DFT results

We ran PET-OMAD-S (machine-learned potential) on yttrium scandium vanadium oxide (YScV2O8) (I-4) and found that its direction-averaged CLTE at 300 K is 7.359 ×10⁻⁶ K⁻¹, its Grüneisen parameter at 300 K is 1.220, its isobaric heat capacity at 300 K is 224.8 J/(mol K) and its entropy (298.15 K) is 215.0 J/(mol K).
We ran PBEsol on cubic antiperovskite OSnSr3 and found that its direction-averaged CLTE at 300 K is 15.15 ×10⁻⁶ K⁻¹, its Grüneisen parameter at 300 K is 1.501, its isobaric heat capacity at 300 K is 121.10 J/(mol K) and its entropy (298.15 K) is 195.35 J/(mol K).
We ran PET-OMAD-S (machine-learned potential) on wurtzite beryllium oxide (BeO) (P63mc) and found that its direction-averaged CLTE at 300 K is 4.907 ×10⁻⁶ K⁻¹, its Grüneisen parameter at 300 K is 0.970, its isobaric heat capacity at 300 K is 26.50 J/(mol K) and its entropy (298.15 K) is 14.848 J/(mol K). Measurements on it find a linear thermal expansion coefficient of 8 10⁻⁶/K (ceramic, typical value), a Grüneisen parameter of 1.27, a heat capacity of 26.2 J/(mol K) (ceramic, 99.9% BeO) and a standard entropy of 3.38 cal/(mol K) (bromellite, 298 K).
When rutile-type zirconia (ZrO2) (P42/mnm) is calculated with PBEsol, the direction-averaged CLTE at 300 K is 2.714 ×10⁻⁶ K⁻¹, the Grüneisen parameter at 300 K is 0.664, the isobaric heat capacity at 300 K is 58.29 J/(mol K) and the entropy (298.15 K) is 57.39 J/(mol K). When ZrO2 (baddeleyite, P21/c) is measured, the standard entropy is 50.4 J/(mol K). When ZrO2 (phase not stated) is measured, the linear thermal expansion coefficient is 7.7 10⁻⁶/K and the heat capacity is 55.5 J/(mol K) (ceramic, 298 K, approximate).
We ran r²SCAN on zinc-blende boron phosphide (BP) and found that its direction-averaged CLTE at 300 K is 2.975 ×10⁻⁶ K⁻¹, its Grüneisen parameter at 300 K is 0.737, its isobaric heat capacity at 300 K is 28.98 J/(mol K) and its entropy (298.15 K) is 18.942 J/(mol K). Experiment gives it a linear thermal expansion coefficient of 2.9 10⁻⁶/K (300 K), a heat capacity of 7.5 cal/(mol K) (zincblende) and a standard entropy of 27 J/(mol K).
We ran PET-OMAD-S (machine-learned potential) on magnesium beryllium oxide (MgBe3O4) (Cm) and found that its direction-averaged CLTE at 300 K is 6.170 ×10⁻⁶ K⁻¹, its Grüneisen parameter at 300 K is 1.048, its isobaric heat capacity at 300 K is 121.28 J/(mol K) and its entropy (298.15 K) is 80.88 J/(mol K).
When scheelite-type strontium molybdate (SrMoO4) is calculated with r²SCAN, the direction-averaged CLTE at 300 K is 12.04 ×10⁻⁶ K⁻¹, the Grüneisen parameter at 300 K is 1.224, the isobaric heat capacity at 300 K is 115.80 J/(mol K) and the entropy (298.15 K) is 132.84 J/(mol K). Experimentally, it has a linear thermal expansion coefficient of 11.5 10⁻⁶/K (powder, 298 to 1273 K, high-temperature X-ray diffraction), a Grüneisen parameter of 0.995 (298 K, Hill average from single-crystal elastic constants, ultrasonic pulse), a heat capacity of 116.7 J/(mol K) (298.15 K, low-temperature calorimetry) and a standard entropy of 30.8 cal/(mol K) (298 K).
When tin lead titanium oxide (SnPbTi2O6) (I4mm) is calculated with PET-OMAD-S (machine-learned potential), the direction-averaged CLTE at 300 K is 3.153 ×10⁻⁶ K⁻¹, the Grüneisen parameter at 300 K is 0.142, the isobaric heat capacity at 300 K is 204.0 J/(mol K) and the entropy (298.15 K) is 247.6 J/(mol K).
We ran PBEsol on antiperovskite AlCY3 and found that its direction-averaged CLTE at 300 K is 7.121 ×10⁻⁶ K⁻¹, its Grüneisen parameter at 300 K is 1.079, its isobaric heat capacity at 300 K is 113.55 J/(mol K) and its entropy (298.15 K) is 155.10 J/(mol K).
We ran PBEsol on α-cristobalite germanium dioxide (GeO2) (P41212) and found that its direction-averaged CLTE at 300 K is 15.07 ×10⁻⁶ K⁻¹, its Grüneisen parameter at 300 K is 0.414, its isobaric heat capacity at 300 K is 53.76 J/(mol K) and its entropy (298.15 K) is 60.72 J/(mol K). Measurements on GeO2 (amorphous) find a linear thermal expansion coefficient of 6.9 10⁻⁶/K (298 K) and a Grüneisen parameter of 0.2 (293 K). Measurements on GeO2 (phase not stated) find a heat capacity of 12.45 cal/(mol K) (298 K). Measurements on GeO2 (α, tetragonal, P42/mnm) find a standard entropy of 40 J/(mol K).
When osmium ruthenium selenide (OsRuSe4) (P21/c) is calculated with PBEsol, the direction-averaged CLTE at 300 K is 6.563 ×10⁻⁶ K⁻¹, the Grüneisen parameter at 300 K is 1.537, the isobaric heat capacity at 300 K is 138.96 J/(mol K) and the entropy (298.15 K) is 165.30 J/(mol K).
We ran PET-OMAD-S (machine-learned potential) on rock-salt hafnium carbide (HfC) and found that its direction-averaged CLTE at 300 K is 6.648 ×10⁻⁶ K⁻¹, its Grüneisen parameter at 300 K is 1.744, its isobaric heat capacity at 300 K is 38.72 J/(mol K) and its entropy (298.15 K) is 41.56 J/(mol K). Measurements on HfC (Fm-3m) find a linear thermal expansion coefficient of 6.59 10⁻⁶/K (polycrystal, 298 to 885 K, interferometric dilatometry), a heat capacity of 37.4 J/(mol K) (B1) and a standard entropy of 9.85 cal/(mol K) (298 K).
When cubic zinc selenide (ZnSe) is calculated with PET-OMAD-S (machine-learned potential), the direction-averaged CLTE at 300 K is 6.919 ×10⁻⁶ K⁻¹, the Grüneisen parameter at 300 K is 0.740, the isobaric heat capacity at 300 K is 47.54 J/(mol K) and the entropy (298.15 K) is 72.68 J/(mol K). When ZnSe (F-43m) is measured, the linear thermal expansion coefficient is 7.2 10⁻⁶/K (CVD), the Grüneisen parameter is 0.75 (high-temperature value, thermal expansion), the heat capacity is 49 J/(mol K) (polycrystal, CVD) and the standard entropy is 16.8 cal/(mol K) (298 K).
We ran r²SCAN on chalcopyrite cadmium germanium phosphide (CdGeP2) and found that its direction-averaged CLTE at 300 K is 5.449 ×10⁻⁶ K⁻¹, its Grüneisen parameter at 300 K is 0.739, its isobaric heat capacity at 300 K is 89.24 J/(mol K) and its entropy (298.15 K) is 119.52 J/(mol K). Measurements on it find a linear thermal expansion coefficient of 3.2 10⁻⁶/K (300 K) and a standard entropy of 135.6 J/(mol K).
When lanthanum yttrium phosphide (La3YP4) (Pm-3m) is calculated with r²SCAN, the direction-averaged CLTE at 300 K is 9.145 ×10⁻⁶ K⁻¹, the Grüneisen parameter at 300 K is 1.486, the isobaric heat capacity at 300 K is 189.52 J/(mol K) and the entropy (298.15 K) is 261.44 J/(mol K).
When cobalt tin silicide (CoSnSi) (F-43m) is calculated with r²SCAN, the direction-averaged CLTE at 300 K is 12.68 ×10⁻⁶ K⁻¹, the Grüneisen parameter at 300 K is 2.175, the isobaric heat capacity at 300 K is 71.43 J/(mol K) and the entropy (298.15 K) is 89.79 J/(mol K).
When rock-salt GaN (Fm-3m) is calculated with PET-OMAD-S (machine-learned potential), the direction-averaged CLTE at 300 K is 12.02 ×10⁻⁶ K⁻¹, the Grüneisen parameter at 300 K is 2.467, the isobaric heat capacity at 300 K is 40.96 J/(mol K) and the entropy (298.15 K) is 38.98 J/(mol K). In the lab, GaN (2H, P63mc) shows a linear thermal expansion coefficient of 5.6 10⁻⁶/K. In the lab, GaN (P63mc) shows a heat capacity of 35.16 J/(mol K) (300 K, handbook value) and a standard entropy of 36.5 J/(mol K) (powder, 298 K, heat-capacity calorimetry).
We ran PET-OMAD-S (machine-learned potential) on ilmenite-type magnesium metagermanate (MgGeO3) and found that its direction-averaged CLTE at 300 K is 7.323 ×10⁻⁶ K⁻¹, its CTE perpendicular to c at 300 K is 7.522 ×10⁻⁶ K⁻¹, its αc at 300 K is 6.926 ×10⁻⁶ K⁻¹, its Grüneisen parameter at 300 K is 1.231, its isobaric heat capacity at 300 K is 90.75 J/(mol K) and its entropy (298.15 K) is 72.25 J/(mol K). Experimentally, MgGeO3 (R-3) has a linear thermal expansion coefficient of 7.77 10⁻⁶/K (333 K, X-ray powder diffraction) and a linear thermal expansion coefficient of 6.84 10⁻⁶/K (in the basal plane, 315 K, X-ray powder diffraction). Experimentally, MgGeO3 (phase not stated) has a standard entropy of 70.5 J/(mol K) (298 K).
When ordered Ta0.75Nb0.25As (C2) is calculated with PET-OMAD-S (machine-learned potential), the direction-averaged CLTE at 300 K is 6.800 ×10⁻⁶ K⁻¹, the Grüneisen parameter at 300 K is 1.548, the isobaric heat capacity at 300 K is 46.76 J/(mol K) and the entropy (298.15 K) is 60.90 J/(mol K).
When fluorite-type PtSn2 is calculated with PET-OMAD-S (machine-learned potential), the direction-averaged CLTE at 300 K is 12.69 ×10⁻⁶ K⁻¹, the Grüneisen parameter at 300 K is 1.952, the isobaric heat capacity at 300 K is 74.61 J/(mol K) and the entropy (298.15 K) is 132.54 J/(mol K).
We ran LDA on the V-Mo compound VMo (Pm-3m) and found that its direction-averaged CLTE at 300 K is 6.055 ×10⁻⁶ K⁻¹, its Grüneisen parameter at 300 K is 1.670, its isobaric heat capacity at 300 K is 46.60 J/(mol K) and its entropy (298.15 K) is 52.64 J/(mol K).
We ran PBEsol on RuSi (R-3m) and found that its direction-averaged CLTE at 300 K is 7.864 ×10⁻⁶ K⁻¹, its Grüneisen parameter at 300 K is 2.200, its isobaric heat capacity at 300 K is 44.78 J/(mol K) and its entropy (298.15 K) is 46.82 J/(mol K).
We ran r²SCAN on zinc-blende gallium bismuthide (GaBi) and found that its direction-averaged CLTE at 300 K is 6.988 ×10⁻⁶ K⁻¹, its Grüneisen parameter at 300 K is 0.713, its isobaric heat capacity at 300 K is 48.56 J/(mol K) and its entropy (298.15 K) is 89.44 J/(mol K).
When RhSi2 (Fm-3m) is calculated with PET-OMAD-S (machine-learned potential), the direction-averaged CLTE at 300 K is 7.220 ×10⁻⁶ K⁻¹, the Grüneisen parameter at 300 K is 1.464, the isobaric heat capacity at 300 K is 66.42 J/(mol K) and the entropy (298.15 K) is 74.07 J/(mol K).
When chalcopyrite copper gallium diselenide (CuGaSe2) is calculated with PBEsol, the direction-averaged CLTE at 300 K is 7.777 ×10⁻⁶ K⁻¹, the Grüneisen parameter at 300 K is 0.905, the isobaric heat capacity at 300 K is 95.00 J/(mol K) and the entropy (298.15 K) is 144.84 J/(mol K). In the lab, CuGaSe2 (I-42d) shows a linear thermal expansion coefficient of 5 10⁻⁶/K (chalcopyrite, along c).
We ran PBEsol on B2 iron monosilicide (FeSi) and found that its direction-averaged CLTE at 300 K is 8.935 ×10⁻⁶ K⁻¹, its Grüneisen parameter at 300 K is 2.039, its isobaric heat capacity at 300 K is 42.88 J/(mol K) and its entropy (298.15 K) is 38.64 J/(mol K). As measured, FeSi (P213) has a linear thermal expansion coefficient of 13 10⁻⁶/K (298 K), a heat capacity of 11.4 cal/(mol K) (298 K) and a standard entropy of 11 cal/(mol K) (298 K).
We ran PBEsol on MoP (molybdenum phosphide) (P-6m2) and found that its direction-averaged CLTE at 300 K is 5.216 ×10⁻⁶ K⁻¹, its Grüneisen parameter at 300 K is 1.465, its isobaric heat capacity at 300 K is 42.78 J/(mol K) and its entropy (298.15 K) is 41.06 J/(mol K).
When chalcopyrite copper gallium sulfide (CuGaS2) (I-42d) is calculated with PET-OMAD-S (machine-learned potential), the direction-averaged CLTE at 300 K is 7.655 ×10⁻⁶ K⁻¹, the Grüneisen parameter at 300 K is 0.936, the isobaric heat capacity at 300 K is 90.40 J/(mol K) and the entropy (298.15 K) is 119.84 J/(mol K). When it is measured, the linear thermal expansion coefficient is 8 10⁻⁶/K (chalcopyrite, 295 K, X-ray diffraction) and the heat capacity is 89.2 J/(mol K) (single crystal).
When ordered Si0.75Ge0.25C (P-43m) is calculated with r²SCAN, the direction-averaged CLTE at 300 K is 2.575 ×10⁻⁶ K⁻¹, the Grüneisen parameter at 300 K is 0.772, the isobaric heat capacity at 300 K is 28.18 J/(mol K) and the entropy (298.15 K) is 19.000 J/(mol K).
We ran PET-OMAD-S (machine-learned potential) on CuAgB2S4 (I-4) and found that its direction-averaged CLTE at 300 K is 7.939 ×10⁻⁶ K⁻¹, its Grüneisen parameter at 300 K is 1.179, its isobaric heat capacity at 300 K is 160.32 J/(mol K) and its entropy (298.15 K) is 183.76 J/(mol K).
We ran r²SCAN on GaAlSb2 (P21/m) and found that its direction-averaged CLTE at 300 K is 6.132 ×10⁻⁶ K⁻¹, its Grüneisen parameter at 300 K is 0.730, its isobaric heat capacity at 300 K is 93.52 J/(mol K) and its entropy (298.15 K) is 141.68 J/(mol K).
When B2 ScCu (Pm-3m) is calculated with PBEsol, the direction-averaged CLTE at 300 K is 13.47 ×10⁻⁶ K⁻¹, the Grüneisen parameter at 300 K is 1.626, the isobaric heat capacity at 300 K is 49.58 J/(mol K) and the entropy (298.15 K) is 73.96 J/(mol K).